- Ru5W, (10-10)-oriented film, ~8 Å thick ({11-20} of the parent hexagonal lattice): PBEsol+DMFT γ_el 24.870 mJ/(mol K²)
- Al4V8CN3 [No. 164]: r2SCAN distance to the convex hull 28 meV atom⁻¹, E_coh per atom 5.42 eV atom⁻¹, DOS(E_F) 0.56 per eV per atom, unrenormalised electronic heat capacity coefficient 21.0 mJ/(mol K²), density 5.07 g/cm^3
- AlAu3Cu2 [No. 65]: r2SCAN distance to the convex hull 6 meV atom⁻¹, E_coh per atom 3.80 eV atom⁻¹, DOS(E_F) 0.27 per eV per atom, unrenormalised electronic heat capacity coefficient 3.78 mJ/(mol K²), density 13.82 g/cm^3, formation energy with SOC -0.200 eV atom⁻¹
- InNi2La2 [No. 127]: r2SCAN distance to the convex hull 16 meV atom⁻¹, E_coh per atom 4.35 eV atom⁻¹, DOS(E_F) 0.68 per eV per atom, unrenormalised electronic heat capacity coefficient 8.05 mJ/(mol K²), density 7.51 g/cm^3 [experiment: Sommerfeld coefficient = 13 mJ/(mol K²) (from 1 to 4 K, from the heat capacity, on single crystals)]
- NiNaO2 [No. 59], (100)-oriented surface, t_film = 11.2 Å: PBEsol+DMFT γ_el 18.696 mJ/(mol K²)
- Ti4N2PAs [P-6m2]: PBEsol+DMFT γ_el 5.888 mJ/(mol K²)
- HfP2S6 [No. 43]: r2SCAN+rVV10, harmonic r2SCAN ratio of the top to the bottom of the first phonon gap (1 if gapless) 1.12, zero-point energy E_ZP from r2SCAN phonons 50.4 meV atom⁻¹, DFT (r2SCAN) vibrational entropy at T = 298 K 250.2 J/(mol K)
- Pd6Sr2As5 [No. 139]: r2SCAN distance to the convex hull 33 meV atom⁻¹, E_coh per atom 3.99 eV atom⁻¹, DOS(E_F) 0.48 per eV per atom, unrenormalised electronic heat capacity coefficient 14.6 mJ/(mol K²), density 7.93 g/cm^3